DFT results

formula; symmetry; system; theory; remark; theoretical band gap [eV]; expt.
Ag2ZnGeTe4; I-4; -; HSE06; -; 0.88; -
TiNbGaAl; Pmmm; (100) biaxial strain, ε = +1%; AM05; -; 0.00; -
Pd4AlGa3; Im-3m; -; HSE06; -; 0.00; -
Pm2P3N7; C2/c; -; HSE06; 4f levels left out; 3.76; -
Mg3PdAg; Cmcm; -; r²SCAN; -; 0.00; -
C10H10K2O8S2; P21/c; -; HSE06; -; 3.63; -
TiCuIn; P63/mmc; -; r2SCAN+SOC; -; 0.00; -
Cs2CrF6; Fm-3m; -; BLYP; -; 0.00; -
Ga3AlP4; I-42m; -; HSE06; -; 2.28; -
AgNbO3; Pbcm; with r2SCAN cell and atomic positions; HISS; -; 3.84; optical gap = 2.8 eV (roughly, at an unstated temperature, by optical absorption, on a polycrystal)
NaLuS2; R-3m; with r2SCAN cell and atomic positions; HSE06 with spin-orbit coupling; -; 3.21; -
Ga2AlPTe3; Cm; -; LDA; -; 0.00; -